First-principles data

NbVFe (space group Imma, orthorhombic) was studied in r2SCAN, where its E_hull equals 18 meV atom⁻¹, its crystal binding energy relative to isolated atoms equals 5.32 eV/atom, its total density of states (TDOS) at E_F equals 0.80 per eV per atom, its bare electronic specific heat coefficient γ equals 5.61 mJ/(mol K²) and its crystal density equals 7.77 g/cc.

Within r2SCAN, Ti3ZnN (space group Cmcm) is found to have an isochoric heat capacity C_V at T = 50 K of 13.5 J/(mol K), an isochoric heat capacity C_V at T = 100 K of 48.0 J/(mol K), an isochoric heat capacity C_V at T = 200 K of 88.0 J/(mol K), an isochoric heat capacity C_V at T = 298 K of 104.0 J/(mol K), an isochoric heat capacity C_V at T = 600 K of 118.5 J/(mol K) and an isochoric heat capacity C_V at T = 1000 K of 122.5 J/(mol K).

Within r2SCAN, Sr₃CaPt₂ (space group C2/m, monoclinic) is found to have an E_hull of 22 meV atom⁻¹, a crystal binding energy relative to isolated atoms of 3.86 eV/atom, a total density of states (TDOS) at E_F of 0.33 per eV per atom, a bare electronic specific heat coefficient γ of 4.74 mJ/(mol K²), a crystal density of 5.54 g/cc and a DFT+SOC formation energy of -0.678 eV/atom.

C₂₂H₁₆AgN₂O₈S₈ (space group P-1, triclinic) was studied in r2SCAN+rVV10, where its E_hull equals 417 meV atom⁻¹, its crystal binding energy relative to isolated atoms equals 4.74 eV/atom, its total density of states (TDOS) at E_F equals 0.06 per eV per atom, its bare electronic specific heat coefficient γ equals 8.0 mJ/(mol K²) and its crystal density equals 2.05 g/cc.

Within PBEsol+DMFT, TiCo₂Al₂ (space group R3m, rhombohedral) is found to have a γ of 24.495 mJ/(mol K²).

Within r2SCAN, CaAu3InAl (space group C2/c) is found to have an E_hull of 97 meV atom⁻¹, a crystal binding energy relative to isolated atoms of 3.58 eV/atom, a total density of states (TDOS) at E_F of 0.34 per eV per atom, a bare electronic specific heat coefficient γ of 4.80 mJ/(mol K²), a crystal density of 9.87 g/cc and a DFT+SOC formation energy of -0.535 eV/atom.

Within r2SCAN, BaMg₄In (space group Cmcm, orthorhombic) is found to have an E_hull of 79 meV atom⁻¹, a crystal binding energy relative to isolated atoms of 2.03 eV/atom, a total density of states (TDOS) at E_F of 0.53 per eV per atom, a bare electronic specific heat coefficient γ of 7.44 mJ/(mol K²) and a crystal density of 3.33 g/cc.

Within LDA, MgO (space group Fm-3m) is found to have a coefficient of linear expansion at 300 K averaged over the three principal axes of 9.965 ×10⁻⁶ K⁻¹, a heat-capacity-weighted average of the mode Grüneisen parameters at 300 K of 1.538, a C_p(300 K) of 37.00 J/(mol K) and a standard entropy at 298.15 K of 26.26 J/(mol K). In experiments on MgO (Fm-3m), the linear thermal expansion coefficient is 10.8 10⁻⁶/K (295 K, compiled room-temperature measurements), the Grüneisen parameter is 1.52 (thermodynamic properties analysis), the heat capacity is 37.2 J/(mol K) (298 K, microcrystal) and the standard entropy is 6.4 cal/(mol K) (298 K, low-temperature heat capacity).